DFT results

RaPb(BO$_{3}$)$_{2}$ (space group #148) by r²SCAN => E$_{hull}$ 0.0 meV atom⁻¹, E$_{coh}$ 5.66 eV per atom, calculated density 6.42 g/cm³, formation energy with SOC -2.263 eV per atom
Rb$_{2}$CuICl$_{3}$ (space group #41) by r2SCAN+rVV10 => E$_{hull}$ 13 meV atom⁻¹, E$_{coh}$ 3.12 eV per atom, calculated density 3.63 g/cm³, formation energy with SOC -1.523 eV per atom
BaH$_{2}$S$_{8}$ (space group #2) by r2SCAN+rVV10 => E$_{hull}$ 76 meV atom⁻¹, E$_{coh}$ 3.32 eV per atom, calculated density 2.61 g/cm³
Li$_{5}$NiF$_{8}$ (space group #65) by r2SCAN+U => E$_{hull}$ 26 meV atom⁻¹, calculated density 3.04 g/cm³
Ni3Pd5 (space group Cmmm) by r²SCAN => E$_{hull}$ 50 meV atom⁻¹, E$_{coh}$ 4.28 eV per atom, calculated density 10.91 g/cm³
TlCdAsBr6 (space group P312) by r2SCAN+rVV10 => E$_{hull}$ 61 meV atom⁻¹, E$_{coh}$ 2.46 eV per atom, calculated density 4.86 g/cm³, formation energy with SOC -0.704 eV per atom
BaNb(BO$_{3}$)$_{2}$ (space group #148) by r²SCAN => E$_{hull}$ 52 meV atom⁻¹, E$_{coh}$ 6.63 eV per atom, calculated density 4.52 g/cm³
Cs$_{3}$TlTe$_{2}$O$_{8}$ (space group #164) by r²SCAN => E$_{hull}$ 23 meV atom⁻¹, E$_{coh}$ 3.62 eV per atom, calculated density 5.13 g/cm³, formation energy with SOC -1.355 eV per atom
SnV(PO4)2 (space group P21/m) by r2SCAN+U => E$_{hull}$ 87 meV atom⁻¹, calculated density 4.14 g/cm³, formation energy with SOC -2.314 eV per atom
Na$_{2}$Ag$_{2}$PuSe$_{4}$ (space group #12) by r²SCAN => E$_{hull}$ 13 meV atom⁻¹, E$_{coh}$ 3.43 eV per atom, calculated density 6.24 g/cm³, formation energy with SOC -1.076 eV per atom
CaAl$_{4}$S$_{7}$ (space group #31) by r²SCAN => E$_{hull}$ 67 meV atom⁻¹, E$_{coh}$ 4.50 eV per atom, calculated density 2.21 g/cm³
BaTa$_{4}$O$_{11}$ (space group #155) by r²SCAN => E$_{hull}$ 2 meV atom⁻¹, E$_{coh}$ 7.27 eV per atom, calculated density 8.17 g/cm³, formation energy with SOC -3.193 eV per atom
Tl$_{2}$SbBr$_{5}$ (space group #5) by r2SCAN+rVV10 => E$_{hull}$ 78 meV atom⁻¹, E$_{coh}$ 2.62 eV per atom, calculated density 4.93 g/cm³, formation energy with SOC -0.706 eV per atom
Ba$_{2}$OS (space group #31) by r2SCAN+rVV10 => E$_{hull}$ 78 meV atom⁻¹, E$_{coh}$ 5.16 eV per atom, calculated density 4.97 g/cm³
TlPdUSe3 (space group Cmcm) by r2SCAN+rVV10 => E$_{hull}$ 0.0 meV atom⁻¹, E$_{coh}$ 4.48 eV per atom, calculated density 8.66 g/cm³, formation energy with SOC -0.982 eV per atom
DyCu(TeO3)2Cl (space group P21/c) by r2SCAN+U (remark: 4f levels left out) => E$_{hull}$ 0.0 meV atom⁻¹, calculated density 5.59 g/cm³, net magnetisation without the 4f contribution 0.00 μB per formula unit
plumbous oxide (space group #42) by r2SCAN+rVV10 => E$_{hull}$ 69 meV atom⁻¹, E$_{coh}$ 4.18 eV per atom, calculated density 8.74 g/cm³, formation energy with SOC -1.082 eV per atom [expt.: PbO (litharge, P4/nmm): density = 9.334 g/cm³ (300 K, X-ray cell volume); PbO (red, P4/nmm): cohesive energy = 3.4214 eV per atom (0 K); PbO (β (yellow)): formation enthalpy = -51.94 kcal/mol (298 K)]
KInGa$_{2}$Br$_{8}$ (space group #147) by r2SCAN+rVV10 => E$_{hull}$ 38 meV atom⁻¹, E$_{coh}$ 2.88 eV per atom, calculated density 3.68 g/cm³
K$_{2}$PuI$_{4}$Cl$_{2}$ (space group #12) by r2SCAN+U => E$_{hull}$ 76 meV atom⁻¹, calculated density 4.14 g/cm³
Li$_{2}$Cu$_{2}$O(SO$_{4}$)$_{2}$ (space group #84) by r2SCAN+U => E$_{hull}$ 2 meV atom⁻¹, calculated density 3.30 g/cm³
Co2F5 (space group P-1) by r2SCAN+U => E$_{hull}$ 28 meV atom⁻¹, calculated density 4.38 g/cm³
RbPbNbSe4 (space group P21/m) by r2SCAN+rVV10 => E$_{hull}$ 41 meV atom⁻¹, E$_{coh}$ 4.03 eV per atom, calculated density 5.18 g/cm³, formation energy with SOC -0.923 eV per atom
Ca$_{3}$LaRhO$_{6}$ (space group #167) by r²SCAN => E$_{hull}$ 104 meV atom⁻¹, E$_{coh}$ 5.71 eV per atom, calculated density 5.22 g/cm³
C20H20Cl2CoN4O10 (space group P-1) by r2SCAN+rVV10 => E$_{hull}$ 506 meV atom⁻¹, E$_{coh}$ 4.66 eV per atom, calculated density 1.79 g/cm³
Y$_{2}$Ti$_{4}$O$_{11}$ (space group #15) by r²SCAN => E$_{hull}$ 3 meV atom⁻¹, E$_{coh}$ 6.96 eV per atom, calculated density 4.57 g/cm³
Mg$_{3}$Fe$_{4}$V$_{6}$O$_{24}$ (space group #2) by r2SCAN+U => E$_{hull}$ 2 meV atom⁻¹, calculated density 3.55 g/cm³
LiAcNpO$_{5}$ (space group #15) by r²SCAN => E$_{hull}$ 0.0 meV atom⁻¹, E$_{coh}$ 6.13 eV per atom, calculated density 7.56 g/cm³, formation energy with SOC -3.207 eV per atom
ordered GeSe$_{0.5}$S$_{0.5}$ (space group #26) by r2SCAN+rVV10 => E$_{hull}$ 31 meV atom⁻¹, E$_{coh}$ 3.72 eV per atom, calculated density 4.75 g/cm³
NaNpSe$_{2}$ (space group #166) by r2SCAN+rVV10 (remark: One compound that might be among its lowest competing phases, Np2Se3 (from the Materials Project, space group I-42d, with 40 atoms in its primitive cell), went uncalculated, so the energy above the hull may be too low) => E$_{hull}$ 0.0 meV atom⁻¹
KCuO (space group #139) by r²SCAN => E$_{hull}$ 0.0 meV atom⁻¹, E$_{coh}$ 3.62 eV per atom, calculated density 3.36 g/cm³ [expt.: KCuO (KAgO type, I-4m2): density = 3.27 g/cm³ (directly measured density)]
BaSrMgSb$_{2}$ (space group #36) by r2SCAN+rVV10 => E$_{hull}$ 0.0 meV atom⁻¹, E$_{coh}$ 3.48 eV per atom, calculated density 4.63 g/cm³, formation energy with SOC -1.169 eV per atom
GdSeI (space group Pmmn) by r2SCAN+rVV10 => E$_{hull}$ 7 meV atom⁻¹, E$_{coh}$ 4.72 eV per atom, calculated density 5.59 g/cm³, formation energy with SOC -1.898 eV per atom